crystal; symmetry; case; lab value; theory; remark; result
cesium hexaiodoplatinate (Cs2PtI6); Fm-3m; -; optical gap 1.3 eV (powder, UV-vis-NIR with integrating sphere); HSE06; -; calculated energy gap 1.15 eV
HfRhZnAl; F-43m; -; -; r2SCAN; -; "aluminum 3p occupation number per atom 2.7; E_F-referenced center of mass of the occupied Al 3p partial DOS -3.38 eV"
MgAu4; Imma; -; -; r2SCAN; -; "C_abs/V of a small sphere in water (400–700 nm) 24 μm²/μm³; C_abs/V of a small sphere in water (700–1350 nm) 1.9 μm²/μm³"
zinc(II) selenide (ZnSe); -; interstitial antimony diffusion, charge state +3; -; r2SCAN; this method missed its lab check; migration energy for three-dimensional diffusion 0.32 eV
La4PtIn; F-43m; -; -; r2SCAN; -; "5d-projected local density of states at the Fermi level per eV per lanthanum atom 0.99; 4f-projected local density of states at the Fermi level per eV per lanthanum atom 0.11; 5d-projected local density of states at the Fermi level per eV per platinum atom 0.14; 5s-projected local density of states at the Fermi level per eV per indium atom 0.033; 5p-projected local density of states at the Fermi level per eV per indium atom 0.51"
Ba5La3S8; R-3m; -; -; r²SCAN+rVV10; -; "optical reflectivity R at 450 nm 9 %; optical reflectivity R at 550 nm 5 %; optical reflectivity R at 633 nm 7 %; optical reflectivity R at 650 nm 7 %"
AgScS2; P-4m2; -; -; r²SCAN+SOC; -; cell volume per atom 24.1 Å^3/atom
RbK2AlAs2; Ibam; -; -; r²SCAN+rVV10; -; average electron effective mass 0.20 m₀
IrCuAl2; P-6m2; in the NiCuAl2 lattice; -; HSE06; -; calculated energy gap 0.00 eV
Cd2ZnS2Se; P3m1; pressurized to 3 GPa; -; HSE06@PBE; -; calculated energy gap 1.64 eV
RbNaZn2P2; P-3m1; Mn on Zn's site, in the growth that favours it most; -; r²SCAN with HSE06 band edges; -; charge-state -1 formation energy (E_F at the VB maximum) 2.60 eV
VFeAs2; Pmc2_1; -; -; r2SCAN; -; ΔH_f -0.34 eV atom⁻¹
Al5PAsSb3; Imm2; pressurized to 3 GPa; -; r²SCAN+D3(BJ); -; lowest optical phonon frequency at Γ (imaginary shown as negative) 54.67 cm^-1
MgHf3N4; I4/mmm; uniaxially strained by +1.5% along [001]; -; r2SCAN; -; "electronic density of states near the Fermi level (within about 0.2 eV) 0.189 states/eV per atom; strain energy per atom 3.370 meV per atom; longitudinal stress in uniaxial tension (+) or compression (−) 6.641 GPa"
SmCuSb2; P4/nmm; -; -; r2SCAN; -; "Re(ε) at 633 nm 4.8; ε″(633 nm) 17"
CaCePt2As2; P-3m1; -; -; r2SCAN; -; "absolute value of the nuclear quadrupole coupling constant of arsenic 88.5 MHz; highest As NQR frequency 44.2 MHz"
Ti5NbGa3; P63/mcm; -; -; r2SCAN; -; "ρλ along the worst axis 53.3 ×10⁻¹⁶ Ω m²; current spin polarization 3 %"
HfZr2TiSi8; Amm2; neutral Hf-on-Zr antisite, 36-atom cell, from the pure elements; -; rMS-RPBEl; doubtful: it includes the strain energy of another functional's geometry; defect formation energy 0.31 eV
Fe2Pt; Immm; -; -; r2SCAN; -; "elastic modulus c44 98.9 GPa; elastic modulus c55 80.0 GPa; elastic modulus c66 104 GPa"
L12 CrPt3; Pm-3m; 600 K; -; r2SCAN; -; "cubic-to-harmonic force ratio in percent at classical thermal displacements 22; four-phonon share of heat-carrying phonon scattering in per cent 11; off-diagonal contribution to lattice thermal conductivity in percent 5"
Zn2FeTa2O8; C2/c; -; -; r²SCAN+U; -; calculated energy gap 2.59 eV
Sr3GaAlSi2; Imm2; -; -; r2SCAN; -; "visible light transmission (VLT) through a 10 nm film 29 %; energy width ΔE of the hyperbolic window 0.45 eV; average interband dielectric loss factor ε″ over the 800–2500 nm band 7.6"
MgZn7S5Te3; Cm; -; -; M06-SX; -; "calculated widest gap in the density of states around E_F 2.053 eV; calculated occupied-unoccupied gap 2.053 eV"
In3AlN3Sb; Cm; -; -; PBEsol; -; electronic density of states near the Fermi level (within about 0.2 eV) 0.050 states/eV per atom